Computed values

Crystal & Space group & System & experiment & Method & Volume per atom [Å³ per atom] \\
\hline
neptunium diarsenide (NpAs2) & No. 129 & - & volume = 20.95 Å³/atom (diffraction) & r2SCAN & 22.0 \\
BaSrCl4 & No. 123 & +1.6% equibiaxial strain in (110) & - & PET-OMat-S (machine-learned potential) & 32.2 \\
VNi6Cu & P-6m2 & - & - & r2SCAN & 10.8 \\
LaYSiN2O2 & P3m1 & - & - & r2SCAN & 16.6 \\
Pd8SeS & No. 81 & +1.6% [100] uniaxial strain & - & PBEsol & 15.0 \\
ZnAlSbTe & No. 25 & - & - & HSE06 & 29.3 \\
HfScIn & No. 129 & - & - & rMS-RPBEl & 23.7 \\
LaYCu2Ge2 & No. 164 & - & - & r2SCAN & 20.5 \\